Crystal & Symmetry & System & Functional & Remark & γ_el [mJ/(mol K²)] & lab value \\
\hline
Ti3CoS6 & R-3 & - & PBEsol+DMFT & - & 31.28 & Co0.3333TiS2 (alloy): Sommerfeld coefficient 30 mJ/(mol K²) \\
IrRhZnSi (110) surface & F4̄3m, No. 216 & slab thickness = 4.2 Å & PBEsol+DMFT & - & 6.712 & - \\
Ta2V2CN & P3m1 & on the lattice of Ta2Nb2CN & PBEsol+DMFT & - & 11.478 & - \\
Ba₂CaRuO₆ & I4/m, No. 87 & - & PBEsol+DMFT & not the ground state & 48.77 & - \\
Co2PtTe6 & P-31m & (11-20) surface, 6.7 Å film & PBEsol+DMFT & - & 24.831 & - \\
Ti2SiAsTe2 & P-4m2 & - & PBEsol+DMFT & - & 5.706 & - \\
NiSnSb (0001) surface & R3̄m, No. 166 & slab thickness = 7.0 Å & PBEsol+DMFT & - & 4.278 & - \\
VW₃S₃Se₅ & P3m1, No. 156 & - & PBEsol+DMFT & - & 14.03 & - \\
WNbS₄ & P6̄m2, No. 187 & - & PBEsol+DMFT & - & 6.882 & - \\
A15 Ti₃Ir & - & - & PBEsol+DMFT & - & 17.200 & Sommerfeld coefficient 22.48 mJ/(mol K²) (from the heat capacity, on a polycrystal) \\
MnAlB & C2/m, No. 12 & - & PBEsol+DMFT & - & 3.252 & - \\
Sc₄RuCo & P4/mmm, No. 123 & - & PBEsol+DMFT & - & 17.076 & - \\
TiNbWAg & Pmmm, No. 47 & - & PBEsol+DMFT & - & 9.272 & - \\
Sc₄HfTiIn₆ & I4/mmm, No. 139 & (001) in-plane biaxial strain of +2.25%, no out-of-plane cell relaxation & PBEsol+DMFT & - & 36.49 & - \\
Ba₂CuO₄ (001) surface & I4/mmm, No. 139 & slab thickness = 6.4 Å & PBEsol+DMFT & - & 2.394 & - \\
Pt2Ni & I4/mmm & (100) surface, 6.8 Å film & PBEsol+DMFT & - & 20.907 & - \\
Sc₃TiSn₂N₂ & P3m1, No. 156 & biaxial ε_∥ = -0.8%, (0001) plane & PBEsol+DMFT & - & 7.640 & - \\
Y₄RuAg₃ & P4/mmm, No. 123 & - & PBEsol+DMFT & - & 13.400 & - \\
bcc vanadium metal (V) & - & - & PBEsol+DMFT & - & 5.573 & Sommerfeld coefficient 9.8 mJ/(mol K²) (bcc) \\
Hf2TiGe & Cmcm & - & PBEsol+DMFT & - & 8.220 & - \\
Hf₂VC₂N & Imm2, No. 44 & - & PBEsol+DMFT & - & 7.608 & - \\
VW (100) surface & Cmmm, No. 65 & slab thickness = 10.7 Å & PBEsol+DMFT & - & 14.634 & - \\
WV₂ & I4₁/amd, No. 141 & - & PBEsol+DMFT & - & 4.224 & - \\
La₂Ir₃PdSi₄ & P4̄m2, No. 115 & - & PBEsol+DMFT & - & 16.08 & - \\
Sc₃FeC₄ (100) surface & Immm, No. 71 & slab thickness = 5.0 Å & PBEsol+DMFT & - & 50.640 & - \\
SrLa2Pd9 & R-3m & at 8 GPa & PBEsol+DMFT & - & 10.96 & - \\
TaMnRuGa & F4̄3m, No. 216 & - & PBEsol+DMFT & - & 19.708 & - \\
RhNi₄ & I4/mmm, No. 139 & - & PBEsol+DMFT & - & 56.60 & - \\
NbCo₄Ga & F4̄3m, No. 216 & - & PBEsol+DMFT & - & 20.862 & - \\
V₂PdAuS₄ & P312, No. 149 & - & PBEsol+DMFT & - & 14.680 & - \\
Co₃Pt₂NiSi₃ & P3m1, No. 156 & - & PBEsol+DMFT & - & 14.130 & - \\
Ni₈SiGe₇ & R3, No. 146 & - & PBEsol+DMFT & - & 7.46 & - \\